First-principles data

[PBEsol] HfScCo₄Si₄ (No. 65): incompressibility = 189 GPa
[r2SCAN] Na₂CdS₂ (No. 14): cell volume per atom = 23.4 Å3/atom
[PBEsol] ZrO₂ (No. 137), Ta at the Zr position, 12.5% Ta substitution (remark: doubtful): maximum spin magnetic moment on a single atom = 0.533 μ_B
[PBE] MgCaO₂ (No. 166) (remark: doubtful: it includes the strain energy of another functional's geometry): formation energy from the elements = -2.84 eV atom⁻¹
[PBEsol] D019 Ti₃Al: G_H = 60.52 GPa, Young's modulus E in the Hill approximation = 155.8 GPa, elastic tensor component C11 = 196.8 GPa, elastic tensor component C12 = 93.09 GPa, elastic tensor component C13 = 68.61 GPa, elastic tensor component C33 = 243.9 GPa; vs measured: shear modulus = 59 GPa, Young's modulus = 145 GPa (polycrystal, 298 K, stoichiometric binary), C11 = 183.2 GPa (single crystal, rectangular parallelepiped resonance), C12 = 89 GPa (single crystal, rectangular parallelepiped resonance), C13 = 62.6 GPa (single crystal, rectangular parallelepiped resonance), C33 = 225.1 GPa (single crystal, rectangular parallelepiped resonance)
[r2SCAN+rVV10] Sr₃Sc₂O₅Cl₂ (No. 139): smallest splitting between the lowest and next conduction bands near the conduction band minimum = 0.11 eV, closest approach in energy of the top valence band to the next lower band around the VBM = 0.01 eV, energy of the lowest opposite-spin conduction state above the conduction band minimum = 0.00 eV, magnitude of the exchange splitting of the valence band edge = 0.00 eV, average effective mass of the heavier carrier = 1.82 mₑ, mean effective mass ratio max(m_e*, m_h*)/min(m_e*, m_h*) = 2.18
[r2SCAN] AgEuSeF (P4/nmm): crystal density = 7.53 g/cm^3, energy of cohesion = 4.32 eV atom⁻¹, electronic density of states at the Fermi level N(E_F) = 0.24 per eV per atom
[r2SCAN+rVV10] β-CdH₂O₂, two-dimensional (2D) nanosheet, 4L: cleaving energy = 0.63 J m⁻²
[HSE06] NaCl3 (Pnma): computed min. direct gap = 3.96 eV
[PBEsol] ScAlN₂ (No. 166), +2.25% shear, axes [0001] and [11-20]: longitudinal wave speed c_L in a polycrystal = 10.23 km/s, aggregate shear-wave velocity V_S = 6.136 km/s, Θ_D (elastic) = 946.4 K
[r2SCAN] Zr₃Pd (No. 121): crystal density = 7.51 g/cm^3, energy of cohesion = 5.62 eV atom⁻¹, electronic density of states at the Fermi level N(E_F) = 0.95 per eV per atom
[MACE-MPA-0 (machine-learned potential)] anti-rutile Ti₂N, (001) in-plane biaxial strain of +3.6%: cell volume per atom = 13.0 Å3/atom; vs measured: unstrained Ti2N (P42/mnm): volume = 12.37 Å³/atom (diffraction)
[VASP (PBEsol with hybrid band edges)] ZnTe:Li (N_Li = 10^20.7 cm⁻³, T_growth = 900 °C, anion share = 1): log10 of the free hole concentration p in cm⁻³ = 18.72, log10(compensating charge concentration [cm^-3]) = 19.94, log₁₀ solid solubility (cm⁻³) = 20.90, dopant supersaturation = -0.0279 eV
[PBEsol] 3C-SiC: incompressibility = 221 GPa; vs measured: bulk modulus = 225 GPa (β (3C), 298 K, from elastic constants)
[PBE0] BaSrTi₂O₆ (No. 38), N at the O position (site 3 of 3), 8.33% N substitution: computed largest gap near E_F = 1.681 eV, net magnetic moment of the simulation cell (spin only) = 1 μ_B, maximum spin magnetic moment on a single atom = 0.579 μ_B; vs measured: Ba0.5Sr0.5TiO3 (alloy, Pm-3m): optical gap = 3.96 eV (film)
[PBEsol] zinc-blende GaSb (F-43m): cell volume per atom = 28.6 Å3/atom
[r2SCAN] HfRhAl (No. 62): crystal density = 10.14 g/cm^3, ΔE vs. competing phases = -36 meV per atom, energy of cohesion = 6.04 eV atom⁻¹, electronic density of states at the Fermi level N(E_F) = 0.47 per eV per atom
[diffusion Monte Carlo on cohesion (with LDA's fixed nodes, against r2SCAN)] YScO₃ (No. 62): DMC correction to the cohesive energy = 0.07 eV atom⁻¹
[r2SCAN] BaGe (No. 63): crystal density = 5.27 g/cm^3, ΔE vs. competing phases = -30 meV per atom, energy of cohesion = 3.67 eV atom⁻¹, electronic density of states at the Fermi level N(E_F) = 0.23 per eV per atom
[r2SCAN+rVV10] PbReO₄I (No. 156): formation energy from the elements = -1.47 eV atom⁻¹
[r2SCAN] Be3BrF5 (C2): crystal density = 2.43 g/cm^3, ΔE vs. competing phases = 26 meV per atom
[PBE+D3(BJ)] BiSbTe₃ (No. 160): cell volume per atom = 32.5 Å3/atom
[HSE06@PBE] ZB InP, (111) in-plane biaxial strain of +0.75%: computed electronic band gap = 1.20 eV; vs measured: unstrained InP (zincblende, F-43m): band gap = 1.34 eV (300 K, direct)
[r2SCAN+U] rhombohedral FeF3 (R-3c), transition: Néel: energy of the spin-disordered state relative to the magnetically ordered state = 68 meV per spin, fraction of the local moment magnitude retained in the spin-disordered state = 101 %, pressure change on spin disordering = 0.6 GPa
[PBE+D3(BJ)] HfSSe (No. 156), two-dimensional (2D) nanosheet, 2L: surface ionization potential (IP) = 5.68 eV
[r2SCAN] LiMgBO₃ (No. 2): crystal density = 2.63 g/cm^3, ΔE vs. competing phases = -6 meV per atom, energy of cohesion = 5.71 eV atom⁻¹
[PBE] α-CdSO4 (Pmn21), (100) surface, 6.5 Å film (remark: doubtful: it includes the strain energy of another functional's geometry): surface formation energy = 0.44 J m⁻²
[PBEsol+DMFT at 600 K with a fixed double counting] CrFeAlB2 (Cmcm), double counting: fixed, kelvin: 600: DMFT magnetic-ion character of the band-edge states (lesser of the two edge values, 0 if there is no gap or a broad band defines it) = 0.0 %
[PBE] Ta3Ru2IrB3 (Pmma): computed electronic band gap = 0.00 eV
[r2SCAN+rVV10] YSbSe (I4/mmm), (110) surface: surface ionization potential (IP) = 4.43 eV
[r2SCAN+rVV10] SrSn₂As₂ (No. 166): crystal density = 5.73 g/cm^3, ΔE vs. competing phases = -36 meV per atom, energy of cohesion = 3.65 eV atom⁻¹, electronic density of states at the Fermi level N(E_F) = 0.016 per eV per atom
[r2SCAN] Ba₂NdAlO₅ (No. 4) (remark: 4f moments left out): net spin moment = 0.00 Bohr magnetons per atom